Mn2SiO6 (space group P42/mnm)
functional: r2SCAN+U
energy gain ΔE of the spin-spiral (SS) state vs. the lowest collinear state: 0.0 meV per magnetic atom
share of the cost of twisting the spins removed by exchange frustration: 30 %
departure from collinearity between the closest mutually rotated neighbouring moments in the spiral: 0.00 deg
turn angle per unit length of the magnetic spiral: 0 ° per nm

francium manganese chloride Fr2MnCl4 (space group I4/mmm)
functional: HSE06
computed bandgap energy: 5.17 eV

Nb0.55Si0.45O2.275 glass
functional: r2SCAN
remark: a learned potential made the glass
total dielectric constant (electronic + ionic): 10.618

delta′-NbN (space group P63/mmc), holes
functional: r2SCAN + SOC
remark: The undoped crystal's own electrons and holes change the coefficient by 10 μV/K or more up to 10²¹ per cm³ at 300 K, up to 10²¹ at 600 K and up to 10²¹ at 900 K, and the second set's often at heavier doping and lower temperature too. Those values hang on the overlap, and on giving electrons and holes the same relaxation time. r2SCAN can close a real gap. HSE06 gives these bands no gap
max. power factor/τ (T = 300 K): 0.98 ×10¹⁰ W/(m K² s)
max. power factor/τ (T = 600 K): 3.9 ×10¹⁰ W/(m K² s)
max. power factor/τ (T = 900 K): 8.1 ×10¹⁰ W/(m K² s)

Gd3Ni6Al2 intermetallic (space group Im-3m)
functional: r2SCAN
Bader volume averaged over Gd sites: 19.1 Å^3
Bader volume averaged over Ni sites: 16.3 Å^3
Bader volume averaged over Al sites: 10.9 Å^3

CuAlZrS4 (space group Imma), electrons
functional: HSE06 + SOC
max. power factor/τ (T = 300 K): 3.2 ×10¹⁰ W/(m K² s)
max. power factor/τ (T = 600 K): 10 ×10¹⁰ W/(m K² s)
max. power factor/τ (T = 900 K): 20 ×10¹⁰ W/(m K² s)

LaMg7 intermetallic (space group P-6m2)
functional: r2SCAN
first-neighbor distance r(Mg–Mg): 3.20 angstrom
closest La–Mg contact distance: 3.30 angstrom

strontium niobium tungsten oxide Sr2NbWO6 (space group Fm-3m)
functional: HSE06
max abs(m) in W atomic spheres: 1.10 μB

lanthanum manganese palladium antimonide La2MnPd3Sb4 (space group P-4m2)
functional: r2SCAN
bandgap calculated with spin–orbit coupling (SOC): 0.00 eV

sodium hydrogen selenide (space group P21/m), [001], [010] shear strain component = +0.75%
functional: TASK
computed bandgap energy: 4.58 eV

LaCN2F (space group P21/m), temp. 300 K
functional: r2SCAN
lattice thermal conductivity κL: 3.2 W/mK
isotopically pure κph: 3.2 W/mK
lattice thermal conductivity at a crystallite size of 100 nm: 2.4 W/mK
lattice thermal diffusivity αL: 1.4 mm²/s
CV per unit volume: 2.22 MJ/(m³ K)
heat-capacity-weighted anharmonic linewidth (% of frequency): 3.3

rubidium zinc nickel fluoride Rb2ZnNiF6 (space group Fm-3m)
functional: r2SCAN+U
E above hull: 2 meV atom⁻¹
calculated density: 4.96 g/cm³

LiGd3SiS7 (space group P63)
functional: r2SCAN
electron DOS effective mass: 1.3 m_e
electron effective density of states (Nc) at room temperature: 3.6e+19 cm⁻³
energy distance to the next-lowest conduction band with the same spin orientation: 0.10 eV
E_CBM(opposite spin) − E_CBM: 0.06 eV
hole effective mass mh*: 1.7 m_e
m*_DOS,h: 1.9 m_e

calcium zinc oxysulfide (space group P63mc), structure relaxed at the r²SCAN level
functional: DD-RSH-CAM with spin-orbit coupling
computed bandgap energy: 4.94 eV
measured: band gap = 4.27 eV (powder, diffuse reflectance)

rhodium indium tin boride Rh6In3Sn2B2 (space group P-62m)
functional: r2SCAN
plasma frequency: 3.46 eV
vF,rms: 5.17 ×10⁵ m/s
product of electrical resistivity ρ and carrier mean free path λ: 22.4 ×10⁻¹⁶ Ω m²
minimum plasma energy ħω_p: 3.09 eV
largest principal plasma frequency: 4.10 eV
resistivity–mean free path product along the best axis: 15.1 ×10⁻¹⁶ Ω m²

lithium palladium hydride Li2PdH2 (space group I4/mmm)
functional: r2SCAN
Bader volume averaged over Li sites: 3.4 Å^3
Bader volume averaged over Pd sites: 22.6 Å^3
Bader volume averaged over H sites: 9.7 Å^3

ScZr2Ir2 (space group Cmcm)
functional: r2SCAN
bandgap calculated with spin–orbit coupling (SOC): 0.00 eV

Ba3InRh2O9 (space group P63/mmc)
functional: r2SCAN
Rh 4d PDOS per atom integrated over occupied states: 6.8
occupied Rh 4d band centre relative to the VBM: -3.95 eV
O 2p PDOS per atom integrated over occupied states: 5.0
occupied O 2p band centre relative to the VBM: -2.91 eV

Ca4PdCu intermetallic (space group C2/c)
functional: r2SCAN
real part of the dielectric constant at a wavelength of 633 nm: -9.9
imaginary part of the dielectric function at 633 nm: 6.8

MnRh5Zn2 intermetallic (space group I4/mmm)
functional: r2SCAN
magnitude of CQ(Zn): 4.17 MHz
highest ν_NQR(Zn): 1.25 MHz

Ti2WAl intermetallic (space group Fm-3m)
functional: r2SCAN
mean Bader effective charge QB of Ti: 1.14 e
mean Bader effective charge QB of W: -1.95 e
mean Bader effective charge QB of Al: -0.33 e

Ti2CuAl4 intermetallic (space group R3m)
functional: PET-MAD-S 1.6 (machine-learned potential)
Voigt–Reuss–Hill shear modulus: 29.95 GPa
Young's modulus (Voigt–Reuss–Hill average): 81.35 GPa
elastic stiffness coefficient c11: 118.3 GPa
elastic stiffness coefficient c12: 87.21 GPa
elastic stiffness coefficient c13: 58.82 GPa
elastic stiffness coefficient c33: 230.2 GPa

GaIn5P4Sb2 (space group C222), [010] axis strained uniaxially by +1%
functional: PBEsol
remark: without LO-TO splitting
maximum zone-center phonon frequency (no LO-TO splitting): 320 cm^-1

silver tin phosphide Ag3SnP7 (space group P21/m)
functional: r2SCAN
r.m.s. amplitude of vibration of silver parallel to the a axis at 298 K: 0.103 angstrom
rms displacement of Ag along the b axis at 298 K: 0.125 angstrom
Ag c-axis RMS displacement at 298 K: 0.097 angstrom
r.m.s. amplitude of vibration of tin parallel to the a axis at 298 K: 0.088 angstrom
rms displacement of Sn along the b axis at 298 K: 0.089 angstrom
Sn c-axis RMS displacement at 298 K: 0.086 angstrom